DFT results

Crystal & Symmetry & System & Method & Remark & Result & measured \\
\hline
GaYbGe & P6$_3$/mmc & - & DFT (r2SCAN) & - & resistivity times mean free path along worst axis 33.8 ×10⁻¹⁶ Ω m² & - \\
Zn$_{17}$Th$_2$ & R$\bar{3}$m & - & DFT (r2SCAN) & - & elastic constant (C11) 193 GPa; elastic constant (C12) 61.9 GPa; elastic constant (C13) 51.3 GPa; elastic constant (C33) 201 GPa; elastic constant (C44) 65.3 GPa; elastic constant (C14) -0.9 GPa & - \\
Au$_2$Ag$_3$La$_4$ & P$\bar{3}$m1 & - & DFT (r2SCAN) & - & bulk modulus 60 GPa & - \\
Ag5Cu4 & I4/mmm & - & PET-OMat-S (machine-learned potential) & - & shear modulus (Hill average) 26.01 GPa; Young's modulus (Hill average) 71.94 GPa; elastic constant C11 129.0 GPa; elastic constant C12 78.98 GPa; elastic constant C13 98.26 GPa; elastic constant C33 113.0 GPa & - \\
monoclinic NiP2 & C2/c & - & DFT (r2SCAN) & - & density 4.562 g/cm³; mean distance to the nearest neighbour 2.193 Å; lattice constant a 6.462 Å; lattice constant b 5.568 Å; lattice constant c 5.591 Å; β of the conventional cell 119.2 ° & density 4.62 g/cm³, a = 6.374, b = 5.616, c = 5.629 Å (single crystal, 100 K, single-crystal X-ray diffraction, on the paper's own axes) \\
Sr3Cu2Fe2O5S2 & I4/mmm & - & DFT (r2SCAN) & - & electrons per atom (filled shells, S 3p) 5.2; band centre from the valence band top (filled shells, S 3p) -3.85 eV & - \\
Cs3AsS4 & Pnma & As vacancy, in the growth that favours it most & r2SCAN+rVV10 with HSE06 band edges & - & formation energy with Fermi level at valence band top (charge +3) -1.00 eV; formation energy with Fermi level at valence band top (charge +2) -1.20 eV; formation energy with Fermi level at valence band top (charge +1) -1.09 eV; formation energy with Fermi level at valence band top (charge 0) 1.48 eV; formation energy with Fermi level at valence band top (charge -1) 3.65 eV; formation energy with Fermi level at valence band top (charge -2) 7.34 eV & - \\
VNi5Al4 & P4/mmm & - & DFT (r2SCAN) & metallic, and in good metals electrons carry most of the heat & bulk over shear modulus 2.50; longitudinal sound speed 6.58 km/s; transverse sound speed 3.36 km/s; mean sound speed 3.77 km/s; Debye temperature 492 K; minimum lattice thermal conductivity 1.4 W/(m K) & - \\
strontium ye'elimite (Sr$_4$Al$_6$O$_{16}$S) & I$\bar{4}$3m & - & hybrid DFT (HSE06) & - & electronic permittivity 2.46; refractive index 1.57; birefringence 0.000; reflectance below the gap 0.049; electronic polarisability 31.7 Å³ per formula unit & - \\
Am$_6$ZnSi$_2$S$_{14}$ & P3 & - & DFT (r2SCAN) & - & volume 22 Å³/atom & - \\
Ga$_2$MgLi$_3$ & P6$_3$/mmc & - & phonons alone in r2SCAN, at 300 K & - & mean free path of electrons at 300 K in r2SCAN, with any correction for spin-orbit coupling 5.9 nm; phonon-limited resistivity at 300 K in r2SCAN, with any correction for spin-orbit coupling 30.09 μΩ cm & - \\
Hg$_4$PbS$_5$ & P3m1 & - & DFT-PBEsol & - & energy of formation -0.2 eV/atom & - \\
PuCu$_2$AgCl$_8$ & P$\bar{1}$ & - & r2SCAN+rVV10 & - & nearest neighbours (Cu–Cl) 2.24 Å; nearest neighbours (Pu–Cl) 2.58 Å; nearest neighbours (Ag–Cl) 2.61 Å & - \\
Zn$_2$CaSr$_2$ & P4/mbm & - & DFT (r2SCAN) & - & elastic constant (C11) 37.8 GPa; elastic constant (C12) 15.7 GPa; elastic constant (C13) 21.6 GPa; elastic constant (C33) 31.7 GPa; elastic constant (C44) 15.1 GPa; elastic constant (C66) 9.9 GPa & - \\
Na$_2$SeI$_6$ & R$\bar{3}$ & - & hybrid DFT (HSE06) & - & calculated least direct gap 2.40 eV; calculated band gap with spin-orbit coupling 2.03 eV; calculated least direct gap with spin-orbit coupling 2.10 eV & - \\
YRu2GeSi & - & (100) film, about 8 Å thick, with Fe for the outermost Ru & SOGGA & - & work function 4.2 eV & - \\
Cd3TeO6 & P21/c & - & DFT (r2SCAN) & - & nearest neighbours (Te–O) 1.92 Å; nearest neighbours (Cd–O) 2.21 Å & - \\
Al$_3$In$_4$AgSr$_2$ & P$\bar{4}$m2 & - & DFT (r2SCAN) & - & unscreened plasma energy of free electrons 4.32 eV; least unscreened plasma energy over polarisations 2.26 eV; lowest plasmon 11.57 eV; sunlight absorbed by an opaque piece 39 %; daylight through a 10 nm film 16 %; width of hyperbolic range 0.00 eV & - \\
GaCuMg & Pnma & - & DFT (r2SCAN) & - & plasma frequency 5.78 eV; rms Fermi velocity 8.49 ×10⁵ m/s; resistivity times mean free path 13.2 ×10⁻¹⁶ Ω m²; lowest plasma frequency 5.15 eV; highest plasma frequency 6.32 eV; resistivity times mean free path along best axis 10.9 ×10⁻¹⁶ Ω m² & - \\
VMgO$_3$ & Cmcm & -3% axial strain in the [001] direction & PET-OMat-S+D3(BJ) (machine-learned potential) & - & energy relative to the unstrained cell 8.066 meV/atom; uniaxial stress, positive in tension -6.050 GPa & - \\
Rh$_5$Ru$_5$Cr$_2$ & P$\bar{4}$m2 & - & rVV10 & - & density of states within about 0.4 eV of the Fermi level 1.193 states/eV per atom & - \\
rock-salt lithium fluoride (100) deposited on tetragonal BaHfN$_2$(001) & - & - & r2SCAN+rVV10 & - & work of separation 0.542 J/m²; shortest distance across 2.17 Å; interface dipole 1.03 eV & - \\
Ga$_2$PAs & Pmc2$_1$ & - & hybrid DFT (HSE06) & - & calculated smallest direct gap 1.774 eV & GaP0.5As0.5 (alloy, F-43m): smallest direct gap 2.04 eV (polycrystal, 1e+17 carriers per cm³, 300 K, electroreflectance) \\
Ga$_2$Rh$_5$Ca$_2$Sb & P4/mbm & - & DFT (r2SCAN) & - & interband ε2 (3 eV) 11; interband ε2 (5 eV) 9.6 & - \\
Sb$_3$S$_4$Cl & Cc & (010) surface plane & DFT (r2SCAN) & - & surface energy 0.1 J/m2 & - \\
Ti$_{10}$Ge$_3$As$_3$ & P$\bar{6}$2m & - & DFT (r2SCAN) & - & energy of formation -0.9 eV/atom & - \\
Sc$_2$SeS$_2$ & Immm & - & r2SCAN + SOC & - & undoped Seebeck coefficient (900 K) -39 μV/K & - \\
AgI & Fm$\bar{3}$m & - & DFT (r2SCAN) & - & shear modulus 12 GPa; Young's modulus 32 GPa & AgI (β, P63mc): shear modulus 4.4 GPa, Young's modulus 12 GPa \\
In$_6$AuSr$_2$ & P$\bar{3}$m1 & - & DFT (r2SCAN) & - & states at the Fermi level 0.45 per eV per atom & - \\
tetragonal AuCsI$_3$ perovskite & I4/mmm & - & r2SCAN+rVV10 & - & electron mass (in the ab plane) 0.13 m_e & - \\
AlAg$_2$Y & Fm$\bar{3}$m & (110) surface plane, 11.9 Å thick film & DFT-PBEsol & - & work function 3.6 eV & - \\
Cu2Cd0.125Zn0.875GeS4 & Pmn21 & random alloy & hybrid DFT (HSE06) & - & calculated band gap 1.8 eV & - \\